| Crystal | Symmetry | Case | experimental value | Method | Remark | Result |
|---|---|---|---|---|---|---|
| AgIn3La2 | P3m1 | - | - | r2SCAN | - | volume-normalised absorption cross-section of a small spherical particle in water over 400–700 nm 16 μm²/μm³; volume-normalised absorption cross-section of a small spherical particle in water over 700–1350 nm 3.5 μm²/μm³ |
| Ca4H12Rh3 | Im-3m | - | - | r2SCAN | - | mean atomic volume 10.1 Å^3/atom |
| Ag3IS | R3 | - | volume = 23.27 Å³/atom (diffraction) | r2SCAN | - | mean atomic volume 23.6 Å^3/atom |
| monolayer WSSe (Se side down) on PdBi2 | - | - | - | r²SCAN+rVV10 | - | unrelaxed W_sep 0.331 J m-2; height of the monolayer above the substrate surface 3.62 Å; contact work function 3.81 eV; change in vacuum level upon adsorption of the 2D material 0.861 eV |
| Se2W | P-6m2 | - | Se2W (monolayer, P63/mmc): hole mass = 0.45 m_e (monolayer, temperature dependence of Shubnikov-de Haas oscillation amplitude) | LDA | - | hole conductivity effective mass (directional harmonic mean) 0.985 m0 |
| GaGe3La2 | Pmm2 | - | - | r2SCAN | - | real part ε1 of the complex permittivity for 633 nm light -9.0; imaginary permittivity ε″ at 633 nm 17 |
| HfRe2Ta | Fm-3m | - | - | r2SCAN | - | bulk modulus B 258 GPa |
| Al6La2NiSi4 | R-3m | - | - | r2SCAN | - | shortest Ni–Al bond length 2.39 Å; shortest Al–Si bond length 2.49 Å; shortest La–Si bond length 3.04 Å |
| F6RbSrTi | Imma | - | - | r²SCAN+U | - | mean combined spin moment of each Ti atom and the polarization it induces 1 μ_B |
| Y2IrAgGa4 | Amm2 | - | - | r2SCAN | - | avg. Im ε_inter for λ from 800 to 2500 nm 28 |
| AsLaRu2Si | I4mm | ε_biax = +1% in the (001) plane | - | optB88-vdW | - | mean atomic volume 18.8 Å^3/atom |
| CoITe | Pmmn | two-dimensional crystal, thickness 1 layer | - | MACE-MPA-0 (machine-learned potential) | doubtful: it includes the strain energy of another functional's geometry | formation energy -0.25 eV atom⁻¹ |